{"formula": "Sr2PbO4", "sg": "Pbam", "case": "holes", "xc": "r2SCAN + SOC", "largest ratio of power factor to scattering time at 300 K [×10¹⁰ W/(m K² s)]": 12, "largest ratio of power factor to scattering time at 600 K [×10¹⁰ W/(m K² s)]": 23, "largest ratio of power factor to scattering time at 900 K [×10¹⁰ W/(m K² s)]": 25}
{"formula": "lithium zinc germanate (Li₂ZnGeO₄)", "sg": "Pc", "xc": "r²SCAN", "maximum electromechanical coupling coefficient k_t² [%]": 7.9, "maximum longitudinal piezoelectric strain coefficient [pC/N]": 8.6, "piezoelectric coefficient e33 along the direction of its maximum [C/m²]": 0.92, "largest thin-film transverse piezoelectric coefficient e31,f [C/m²]": 0.75, "g33,max [mV m/N]": 116.6, "highest thin-film figure of merit for energy harvesting (e31,f²/ε) [GPa]": 8.2}
{"formula": "ScGaGe", "sg": "Cmmm", "xc": "r²SCAN", "remark": "metallic, and in good metals electrons carry most of the heat", "ratio of bulk to shear moduli (K/G)": 1.96, "longitudinal wave speed cL [km s⁻¹]": 4.96, "S-wave velocity VS [km s⁻¹]": 2.73, "Debye-averaged speed of sound [km s⁻¹]": 3.04, "Debye characteristic temperature [K]": 347, "theoretical minimum κL [W m-1 K-1]": 0.85}
{"formula": "K₂AgF₃", "sg": "Immm", "xc": "r²SCAN", "energy above the convex hull [meV atom⁻¹]": 29, "E_coh per atom [eV per atom]": 3.52, "mass density [g/cc]": 3.90}
{"formula": "double perovskite barium indium tantalate", "case": "cobalt-on-tantalum substitution", "xc": "r2SCAN with HSE06 band edges", "ZPL (h⁺ capture at q = -3) [eV]": 3.42, "structural relaxation energy after a defect of charge -3 captures a hole [eV]": 0.77, "average phonon energy ⟨ħω⟩ for hole trapping at a defect of charge -3 [meV]": 65, "lower bound on the HR factor for hole capture at charge -3": 11.8, "peak emission energy Eem for hole capture at charge -3 (if radiative) [eV]": 2.65}
{"formula": "carbon dioxide (CO₂)", "sg": "P4₂/mnm", "case": "at 2 GPa", "measured": "CO2 (alpha-CO2 (cubic), Pa-3): highest zone-centre phonon = 2344 cm⁻¹ (film, 65 K, infrared transmission spectroscopy)", "xc": "HSE06+D3", "remark": "without LO-TO splitting", "highest Γ-point phonon frequency [cm^-1]": 2436}
{"formula": "Y₃Rh₉Sn₃P₂", "sg": "P-62m", "xc": "r²SCAN", "number of 4d electrons per yttrium atom in filled states": 2.0, "mean energy of the filled yttrium 4d states measured from the Fermi level [eV]": -3.18, "number of 4d electrons per rhodium atom in filled states": 8.4, "mean energy of the filled rhodium 4d states measured from the Fermi level [eV]": -2.95, "number of 5s electrons per tin atom in filled states": 1.3, "mean energy of the filled tin 5s states measured from the Fermi level [eV]": -8.63}
{"formula": "Cu₃Mo₂O₉", "sg": "P-1", "xc": "r²SCAN", "energy above the convex hull [meV atom⁻¹]": 2, "E_coh per atom [eV per atom]": 4.99, "mass density [g/cc]": 4.65}
{"formula": "Pd₃Sn", "sg": "Fm-3m", "case": "on the lattice of Li3Sn", "xc": "HSE", "DOS near EF (about ±0.2 eV) [states/eV per atom]": 0.341, "average band velocity magnitude at EF [10⁵ m/s]": 10.46}
{"formula": "LiCaN", "sg": "Pnma", "xc": "r2SCAN shifted to the HSE06 gap", "zero-frequency electronic refractive index": 2.25, "ε∞": 5.08, "optical constant n at 589 nm": 2.43, "long-wavelength Δn": 0.101, "optical birefringence at 589 nm": 0.103, "photon energy hν at the 1 per micron onset of direct absorption [eV]": 2.81}
{"formula": "Ti₃Ru", "sg": "Immm", "xc": "SCAN+rVV10", "heat of formation [eV per atom]": -0.49}
{"formula": "Co(0001)/A-type sesquioxide-structured La₂O₃(0001) interface", "xc": "r2SCAN+rVV10", "remark": "this method failed a lab check: a work of adhesion's change between two substrates", "reversible work per unit area to separate the interface into two free surfaces [J m⁻²]": 1.23, "adhesion work (no more than twice the surface energy of the metal) [J m⁻²]": 1.23, "angle of contact [°]": 121}
{"formula": "Y₂OTe₂", "sg": "C2/m", "xc": "r2SCAN+rVV10", "hole effective mass mh* at 9° from the (100) normal [m_0]": 0.84, "b-axis hole mass mh,b [m_0]": 1.3, "mh at 9° to [001] [m_0]": 2.7}
{"formula": "alpha-lithium antimonide", "xc": "r²SCAN", "remark": "without LO-TO splitting", "highest Γ-point phonon frequency [cm^-1]": 427}
{"formula": "SrIn₂P₂", "sg": "P6₃/mmc", "case": "silicon-on-phosphorus substitution", "xc": "HSE", "transition level ε(0/−) measured from the VBM [eV]": 0.01, "transition level ε(0/−) measured down from the CBM [eV]": 1.01}
{"formula": "CaRh₄In", "sg": "F-43m", "xc": "r²SCAN", "interband ε2 at 0.5 eV": 111, "interband ε2 at 0.75 eV": 84, "interband ε2 at 1 eV": 54, "interband ε2 at 1.25 eV": 40, "interband ε2 at 1.5 eV": 35, "interband ε2 at 2 eV": 24}
{"formula": "monoclinic zirconium dioxide", "sg": "P2₁/c", "case": "carbon–calcium complex (C_{O}–Ca_{Zr})", "xc": "PBE0", "metastable transition level ε(0/−) measured from the VBM [eV]": 3.82}
{"formula": "RuNbO₄", "sg": "I4₁md", "xc": "r²SCAN", "resistivity × MFP, worst axis [×10⁻¹⁶ Ω m²]": 298, "transport spin polarization Pt [%]": -100}
{"formula": "Ba5Ir2O10", "sg": "C2221", "xc": "r²SCAN", "avg. Bader vol. (Ba) [Å3]": 23.4, "avg. Bader vol. (Ir) [Å3]": 11.0, "avg. Bader vol. (O) [Å3]": 13.8}
{"formula": "Y₃CS₂", "sg": "Immm", "xc": "r²SCAN", "σ_abs/V for a small spherical nanoparticle in water at λ = 400–700 nm [μm²/μm³]": 13, "σ_abs/V for a small spherical nanoparticle in water at λ = 700–1350 nm [μm²/μm³]": 21}
{"formula": "Sn₃Se₂S", "sg": "Immm", "xc": "r2SCAN+rVV10", "interband ε2 at 3 eV": 19, "interband ε2 at 5 eV": 4.8}
{"formula": "Ba₆AsS₂I₃", "sg": "C2/m", "xc": "HSE", "calculated band gap including spin-orbit coupling [eV]": 0.00}
{"formula": "Zr₆CN₂ (10-10) surface", "sg": "P-31m", "case": "4.9 Å film", "xc": "HSE", "calculated Eg [eV]": 0.00}
{"formula": "Al₀.₈Nd₀.₂O₁.₅ in contact with GaN", "xc": "r2SCAN with hybrid band edges", "remark": "a learned potential made the glass; 4f levels left out", "VBO (barrier for holes from GaN into Al₀.₈Nd₀.₂O₁.₅) [eV]": 1.444}
{"formula": "Li₂BaPtCl₈", "sg": "P-1", "xc": "r2SCAN+rVV10", "magnitude of the Ba quadrupole coupling constant [MHz]": 72.0, "highest-frequency Ba NQR line [MHz]": 36.6}
{"formula": "GaSiSe₃", "sg": "C2/m", "xc": "r2SCAN+rVV10", "electric field gradient Vzz at Ga [×10²¹ V/m²]": -5.56, "ηQ(Ga)": 0.01, "magnitude of the Ga quadrupole coupling constant [MHz]": 23.0, "highest-frequency Ga NQR line [MHz]": 11.5, "electric field gradient Vzz at Si [×10²¹ V/m²]": -0.55, "ηQ(Si)": 0.16}
{"formula": "RbPa(PO₄)₂", "sg": "P-3", "xc": "r²SCAN", "energy above the convex hull [meV atom⁻¹]": 0.0, "E_coh per atom [eV per atom]": 5.92, "mass density [g/cc]": 4.04, "ΔHf (incl. SOC) [eV per atom]": -2.875}
{"formula": "Cu2CdSiSe4", "sg": "Pmn21", "case": "+6.75% shear strain between [100] and [001]", "xc": "SCAN0", "calculated minimum direct band gap [eV]": 2.384}
{"formula": "BaCuAsSe₃", "sg": "P2₁/m", "xc": "r2SCAN+rVV10 shifted to the HSE06 gap", "calculated absorption onset energy minus bandgap [eV]": 0.94, "photon energy hν at the 10 per micron onset of direct absorption [eV]": 2.39, "direct absorption coefficient at 589 nm [per μm]": 6.1, "ideal solar conversion efficiency of a 0.5 micron thick PV cell without phonon-assisted absorption [%]": 13.8}
{"formula": "YHSe", "sg": "P-6m2", "xc": "r2SCAN+rVV10", "mass density [g/cc]": 5.67, "energy above the convex hull of competing phases [meV atom⁻¹]": -109, "E_coh per atom [eV per atom]": 4.82}
{"formula": "filled skutterudite SmFe₄P₁₂", "xc": "r²SCAN", "heat of formation [eV per atom]": -0.55}
{"formula": "BaAg₂TiSe₃S", "sg": "P1", "xc": "r2SCAN+rVV10 and r2SCAN", "remark": "signs depend on the cell's orientation", "piezoelectric constant d11 [pC/N]": -0.7, "piezoelectric constant d12 [pC/N]": -3.4, "piezoelectric constant d13 [pC/N]": 2.4, "piezoelectric constant d14 [pC/N]": -2.2, "piezoelectric constant d15 [pC/N]": 6.4, "piezoelectric constant d16 [pC/N]": -1.9}